* tetragonal GeS2 in I-42d, #122, valence-band holes: HSE06 with spin–orbit coupling absolute Seebeck coefficient S(T = 300 K) at doping level N = 1e+18 cm⁻³ 529 uV/K, absolute Seebeck coefficient S(T = 300 K) at doping level N = 1e+19 cm⁻³ 341 uV/K, absolute Seebeck coefficient S(T = 300 K) at doping level N = 1e+20 cm⁻³ 208 uV/K, absolute Seebeck coefficient S(T = 300 K) at doping level N = 1e+21 cm⁻³ 134 uV/K
* orthorhombic HgMg2S3 in Fdd2, #43: r²SCAN high-frequency dielectric constant 4.86, ionic permittivity 4.50, refractive index (RI) 2.20, refractive index anisotropy (Δn) 0.013, optical reflectivity at photon energies below E_g 0.141, electronic polarizability volume 19.1 Å³ per formula unit
* monoclinic C8H10MnN4O6 in P21/c, #14: r2SCAN+rVV10 total magnetic moment per atom 0.00 μ_B/atom
* Si, substitutional Sn paired with N in an interstitial position: HSE06 association energy (positive = bound) for Fermi energy at the valence band edge 0.52 eV, association energy (positive = bound) for Fermi energy at mid-gap 0.45 eV, association energy (positive = bound) for Fermi energy at the conduction band edge 0.21 eV, association energy (positive = bound) for neutral pair from neutral constituents 0.40 eV
* Hf2Ni3Zn2 in R-3m: r²SCAN total magnetic moment per atom 0.07 μ_B/atom
* hexagonal LiBC in P-6m2, #187: RPA@r2SCAN (remark: doubtful: it includes the strain energy of another functional's geometry) formation energy from the elements -0.44 eV/atom
* monoclinic SiTeS in P21/c, #14: r2SCAN+rVV10 κ-weighted median phonon MFP (r2SCAN, BTE, 300 K) 22.3 nm, 4-phonon to total scattering rate ratio for heat-carrying modes (phonon BTE, r2SCAN, 300 K) 16.2 %, r2SCAN Boltzmann-transport lattice thermal conductivity κ_l along the best-conducting direction at 300 K 3.20 W/mK
* hexagonal GaAuMn4C2 in P-6m2, #187: r²SCAN resistivity–mean free path product along the worst axis 62.3 ×10⁻¹⁶ Ω m²
* bixbyite In2O3 in Ia-3, vacancy of In next to interstitial F: HSE06 (remark: v_In–F_i(-2) can rearrange into a lower defect; the host may rearrange around v_In–F_i(-2); v_In–F_i can rearrange into a lower defect) metastable (−1/−2) CTL above the VBM 1.76 eV, metastable (−1/−2) CTL below the CBM 0.84 eV
* hexagonal GaNi12Ti3 in P-6m2, #187: r²SCAN total magnetic moment per atom 0.04 μ_B/atom
* alpha-BiB3O6: MS2 compression modulus 50 GPa; vs measured: bulk modulus = 38 GPa (high-pressure powder XRD)
* tetragonal HfSiO4 in I41/amd, #141, substitutional B on the Si site paired with substitutional B on the Si site: HSE06 (remark: shallow levels aren't counted) lowest stable charge state q_min -2 e